Ba₂Si₅N₈ (space group No. 31), Si vacancy, on the 2a site, fractional coordinates 0, 0.6, 0.47 / r²SCAN with HSE06 band edges (remark: further charges may be stable) / ZPL of the conduction-band-to-defect transition (initial charge state -1) 2.08 eV / E_rel (e⁻ capture at q = -1) 1.08 eV / average phonon energy ⟨ħω⟩ for electron trapping at a defect of charge -1 93 meV / Huang–Rhys factor (lower bound) for electron capture in the -1 charge state 11.5 / classical barrier for nonradiative electron capture in the -1 charge state 0.24 eV / free-to-bound emission peak (radiative electron capture, initial q = -1) 1.01 eV
W2MoCo3 (space group Pmm2) / PET-OMat-S (machine-learned potential) / formation energy 0.13 eV/atom
CdZn₄Te₄Se (152) surface (space group No. 44), outermost layer Zn₄Te₄, subsurface CdSe, from the bulk band edges / r²SCAN+rVV10 / surface ionization potential 5.43 eV
AuS₂TaO₇ (space group No. 63) / r²SCAN+D3(BJ) / optical transition energy (median) 7.466 eV
PbAs₂Se₄ (space group No. 166) / DFT (r2SCAN) / r2SCAN band gap without spin-orbit coupling 0.63 eV
manganese metasilicate clinopyroxene, calculated at 300 K / r²SCAN+U / a-axis lattice thermal conductivity 3.5 W/mK / κ_lat (b axis) 2.8 W/mK / lattice thermal conductivity along [001] 5.5 W/mK
AgCd₂GaO₄ (space group No. 121), n-type conduction / HSE06+SOC / Seebeck coefficient α for a doping density of 1e+18/cm³ at 300 K -299 μV/K / Seebeck coefficient α for a doping density of 1e+19/cm³ at 300 K -127 μV/K / Seebeck coefficient α for a doping density of 1e+20/cm³ at 300 K -33 μV/K
Ti2Nb4V4O11 (space group C2/m) / r²SCAN+U / bulk modulus K 206 GPa
TiFeSb (space group F-43m), j: 0.4, double counting: fixed, bands: r2scan, kelvin: 600 / r²SCAN+DMFT at 600 K with J = 0.4 eV and a fixed double counting / proportion of states on the magnetic ions at the poorer edge of the DMFT band gap, defined as 0 if the gap is absent or set by a broad band 0.00 %
Al2SiO5 (space group Pnnm), Al on Si's site, in the growth that favours it most / r²SCAN with HSE06 band edges / defect formation enthalpy with the Fermi energy at midgap 0.05 eV
Zr₂SnO₅ (space group No. 62) / r²SCAN+rVV10 / formation energy -3.15 eV/atom
Sr₆PuO₈ (space group No. 225) / r²SCAN shifted to the HSE06 gap / direct absorption edge (α = 10 μm⁻¹) 6.50 eV / direct-transition absorption coefficient α(589 nm) 0.00 per μm / ideal solar conversion efficiency of a 0.5 micron thick PV cell without phonon-assisted absorption 0.0 %
YCuOS (space group Pmmn) / DFT (r2SCAN) / V_zz(Y) 4.26 ×10²¹ V/m² / EFG asymmetry (Y) 0.51 / V_zz(Cu) 1.25 ×10²¹ V/m² / EFG asymmetry (Cu) 0.96 / Cu quadrupolar coupling constant C_Q (absolute value) 6.63 MHz / highest-frequency Cu NQR line 3.79 MHz
C₆H₄Cu₂N₄S₂ (space group No. 14) / r²SCAN+SOC (remark: The undoped crystal's own electrons and holes change the coefficient by 10 μV/K or more up to 10¹⁹ per cm³ at 900 K, and the second set's often at heavier doping and lower temperature too. Those values hang on the gap, and on giving electrons and holes the same relaxation time. r2SCAN usually makes a gap too narrow. HSE06 gives these bands a gap of 2.05 eV) / intrinsic carrier concentration n_i at T = 600 K 3.4e+16 per cm³ / intrinsic carrier concentration n_i at T = 900 K 1.6e+18 per cm³
BaCdCu₂P₂ (space group No. 164) / rSCAN / density of states N(E) averaged over approximately E_F ± 0.2 eV 0.118 states/eV per atom
H-type La2Si2O7 (space group P-1), (100) surface / DFT (r2SCAN) / E_surf 0.76 J m⁻²
Sr₂Cu₂Zn₃ (space group No. 12) / DFT (r2SCAN) / optical dielectric constant (real part, 633 nm) -8.5 / imaginary part of the dielectric function at 633 nm 9.8
Ta₃Se₈Br₆ (space group No. 2) / r²SCAN+rVV10 / volume per atom 28.1 A^3/atom
Tl₂AgCdBr₅ (space group No. 36) / r²SCAN+rVV10 / V_zz(Ag) 10.5 ×10²¹ V/m² / EFG asymmetry (Ag) 0.55 / V_zz(Cd) 2.59 ×10²¹ V/m² / EFG asymmetry (Cd) 0.60
manganese selenide (space group No. 164), +1% equibiaxial strain in (0001) / mTASK / computed direct gap E_g,dir 3.005 eV; vs lab value: MnSe (F-43m): band gap 3.4 eV (film)
Sc₃Sb₂ (space group No. 62) / DFT (r2SCAN) / ω_p 1.90 eV / v_F,rms 2.24 ×10⁵ m/s / λ × ρ_0 32.7 ×10⁻¹⁶ Ω m² / minimum plasma frequency 1.52 eV / maximum plasma energy ħω_p 2.34 eV / figure of merit ρλ along the optimal transport axis 21.2 ×10⁻¹⁶ Ω m²
Bi₄Te₃S₃ (space group No. 160) / HSE06+D3 / net spin moment 0.00 Bohr magnetons per atom
Cd4Se3S (space group Pmn21), interstitial S / r²SCAN+rVV10 with HSE06 band edges / ZPL of the conduction-band-to-defect transition (initial charge state +1) 1.33 eV / E_rel (e⁻ capture at q = +1) 0.33 eV / average phonon energy ⟨ħω⟩ for electron trapping at a defect of charge +1 20 meV / Huang–Rhys factor (lower bound) for electron capture in the +1 charge state 16.6 / classical barrier for nonradiative electron capture in the +1 charge state 0.76 eV / free-to-bound emission peak (radiative electron capture, initial q = +1) 1.00 eV
Au₂ZnGa₂ (space group No. 194) / DFT (r2SCAN) / optical dielectric constant (real part, 633 nm) -9.8 / imaginary part of the dielectric function at 633 nm 18
SnGeSe2 (space group Pmn21), at 300 K / r²SCAN+rVV10 / median v_g (heat carriers, highest-κ direction) 1.3 km/s / median lifetime of phonons carrying heat along the best-conducting direction 9.3 ps
FeNi₉Ge₂ (space group No. 123) / DFT (r2SCAN) / ω_p 2.49 eV / v_F,rms 2.45 ×10⁵ m/s / λ × ρ_0 26.1 ×10⁻¹⁶ Ω m² / minimum plasma frequency 2.07 eV / maximum plasma energy ħω_p 2.68 eV / figure of merit ρλ along the optimal transport axis 23.1 ×10⁻¹⁶ Ω m²
GaAl₃O₆ (space group No. 148), calculated at 600 K / DFT (r2SCAN) / third- to second-order force ratio F_3/F_2 in percent at classical thermal displacements 16 / 100 × τ_4ph⁻¹/τ_total⁻¹ for heat-carrying modes 6 / percentage contribution of tunneling to thermal conductivity 15
In₃Ga₂P₂As₃ (space group No. 5), constrained to the In₃Ga₂P₂Sb₃ lattice / DFT (PBEsol) / lowest optical-branch frequency at the BZ center (negative for an imaginary mode) 68.89 1/cm
BaCuSiTe3 (space group Pc) / r²SCAN+rVV10 / m*_DOS (electrons) 2.4 m₀ / N_c at 300 K 9.1e+19 per cm³ / energy separation to the next conduction band 0.03 eV / effective mass (holes) 1.3 m₀ / hole DOS effective mass 1.6 m₀ / N_V (300 K) 5e+19 per cm³
Ge₅Si₃ (space group No. 8), biaxially strained by +2% in the (010) plane, cell otherwise fixed / hybrid DFT (HSE06) / lowest optical-branch frequency at the BZ center (negative for an imaginary mode) 79.53 1/cm
AgSbSe₂F₆ (space group No. 15) / DFT (r2SCAN) / Se 4p orbital occupancy per atom 3.9 / centroid of the occupied Se 4p PDOS (E_VBM = 0) -2.79 eV / F 2p orbital occupancy per atom 5.6 / centroid of the occupied F 2p PDOS (E_VBM = 0) -5.06 eV
MgZrGe (space group No. 62) / DFT (r2SCAN) / Fermi-level density of states 0.36 per eV per atom